DFT results

Ag2Y (I4/mmm)
functional: r²SCAN
remark: metallic, and in good metals electrons carry most of the heat
electronic thermal conductivity from the Wiedemann–Franz law at 300 K: 66 W/m·K
Pugh's ductility index (B/G): 2.58
longitudinal wave velocity: 3.97 km/s
transverse speed of sound: 2.01 km/s
mean sound velocity v_m: 2.25 km/s
Θ_D: 242 K
theoretical minimum κ_L: 0.58 W/m·K

Mn2SiO6 (P4_2/mnm)
functional: HSE06
calculated minimum direct band gap: 2.18 eV
density: 5.00 g/cm3
ΔE vs. competing phases: 68 meV/atom

IrY6Te2 (P-62m)
functional: r²SCAN+rVV10
Fermi-level DOS including spin-orbit effects: 0.89 per eV per atom

PtIr5Mg2B2 (P4/mbm)
functional: r²SCAN
DOS at E_F: 0.54 per eV per atom

ZnAuSrGe2 (I-4m2)
functional: r²SCAN
absorption cross section per particle volume (C_abs/V) for a small sphere immersed in water, 400 to 700 nm: 12 μm²/μm³
absorption cross section per particle volume (C_abs/V) for a small sphere immersed in water, 700 to 1350 nm: 8.8 μm²/μm³

BiZn2ScO6 (R3), at 300 K
functional: r²SCAN
phonon thermal conductivity: 3.5 W/m·K
isotope-pure lattice thermal conductivity (LTC): 3.5 W/m·K
κ_ph with boundary scattering for 100 nm grains: 2.3 W/m·K
lattice thermal diffusivity: 1.2 mm²/s
volumetric heat capacity at constant volume: 2.84 MJ/(m³ K)
heat-capacity-weighted anharmonic linewidth (% of frequency): 3.3

BiIn5Ca6 (Cmmm)
functional: r²SCAN
elastic stiffness C11: 74.6 GPa
elastic stiffness C12: 10.4 GPa
elastic stiffness C13: 31.9 GPa
elastic stiffness C22: 68.6 GPa
elastic stiffness C23: 27.0 GPa
elastic stiffness C33: 51.1 GPa

Mg4TeSe2S (P-4m2), (100) slab
functional: r²SCAN+rVV10
surface energy γ: 0.59 J m-2

Pt2LiH6 (Fm-3m)
functional: r²SCAN
net magnetization: 0.00 μ_B/atom

OsRb2O2Cl4 (I4/mmm)
functional: r²SCAN with spin–orbit coupling
valence-band spin splitting: 0.00 meV
α (VB spin splitting): 0.00 eV Å
SOC-induced conduction-band spin splitting: 0.00 meV
conduction-band spin-splitting coefficient α: 0.00 eV Å

OsAcH5 (Cmcm)
functional: r²SCAN
electron effective mass m_n* (density of states): 3.2 mₑ
effective DOS N_c (T = 300 K): 1.5e+20 per cm³
energy separation to the next conduction band: 1.01 eV
hole eff. mass: 2.0 mₑ
effective hole mass for density of states calculations: 8.2 mₑ
N_v at 300 K: 5.9e+20 per cm³

Ti6CN (P-31c)
functional: r²SCAN
elastic stiffness C11: 234 GPa
elastic stiffness C12: 143 GPa
elastic stiffness C13: 93.0 GPa
elastic stiffness C33: 302 GPa
elastic stiffness C44: 59.2 GPa
elastic stiffness C15: -31.3 GPa

AgMn2Ti3 (P4/mmm)
functional: PBEsol+DMFT at 600 K with a fixed double counting
magnetic-ion share of the DMFT DOS at the gap edge where that share is smaller (0 if gapless or if a wide band sets the gap): 0.00 %
average long-lived magnetic moment of the Mn atoms from DMFT: 0.19 μB

GaRu3Y2 (R-3m)
functional: r²SCAN
site-resolved magnetic moment (Y): -0.15 μB
site-resolved magnetic moment (Ru): 0.85 μB

Cu2P7 (C2/m), negative charge carriers (e⁻)
functional: r²SCAN with spin–orbit coupling
remark: The undoped crystal's own electrons and holes change the coefficient by 10 μV/K or more up to 10¹⁹ per cm³ at 900 K, and the second set's often at heavier doping and lower temperature too. Those values hang on the gap, and on giving electrons and holes the same relaxation time. r2SCAN usually makes a gap too narrow
thermopower at 300 K for a doping level of 1e+18 cm⁻³: -529 μV K⁻¹
thermopower at 300 K for a doping level of 1e+19 cm⁻³: -335 μV K⁻¹
thermopower at 300 K for a doping level of 1e+20 cm⁻³: -163 μV K⁻¹

In2Zn2Se5 (C2)
functional: r²SCAN+rVV10
net magnetization: 0.00 μ_B/atom

Ca2PdGa (R3m)
functional: r²SCAN+rVV10
unscreened free-electron (Drude) plasma energy: 4.55 eV
minimum unscreened plasma energy over polarizations: 4.25 eV
lowest plasmon frequency: 8.03 eV
LSPR quality factor −ε′/ε″ (λ = 633 nm): 1.4
total solar absorptance of an opaque surface: 31 %
visible light transmittance of a 10 nm film: 59 %

OsC4O4 (Ibam)
functional: HSE06
calculated bandgap: 3.23 eV

InBiSe3 (R3m)
functional: r²SCAN+rVV10
E_exf per unit area: 18.4 meV Å⁻²
layer exfoliation energy (ΔE_exf): 52 meV/atom
vacuum level shift ΔE_vac across the layer: 0.47 eV

Al7BN8 (Cm), N-site C, site 2a at 0.42 0 0.67
functional: HSE06
(0/-1) acceptor level above the valence band: 1.86 eV
(0/-1) acceptor level below the conduction band: 3.20 eV

ZrIBr2 (Ama2)
functional: OFR2
average DOS within approximately ±0.4 eV of the Fermi level: 0.649 states/eV per atom

silica (P2_1/c)
functional: r²SCAN
V/N: 14.2 Å^3/atom
experiment: SiO2 (P3221): volume = 12.56 Å³/atom (298 K, diffraction)

BaPdP2O8 (C2/m), negative charge carriers (e⁻)
functional: HSE06 with spin–orbit coupling
thermopower at 300 K for a doping level of 1e+18 cm⁻³: -681 μV K⁻¹
thermopower at 300 K for a doping level of 1e+19 cm⁻³: -483 μV K⁻¹
thermopower at 300 K for a doping level of 1e+20 cm⁻³: -288 μV K⁻¹
thermopower at 300 K for a doping level of 1e+21 cm⁻³: -114 μV K⁻¹

TiCs2Br2F4 (I4/mmm)
functional: r²SCAN with spin–orbit coupling
valence-band spin splitting: 0.00 meV
α (VB spin splitting): 0.00 eV Å
SOC-induced conduction-band spin splitting: 0.00 meV
conduction-band spin-splitting coefficient α: 0.00 eV Å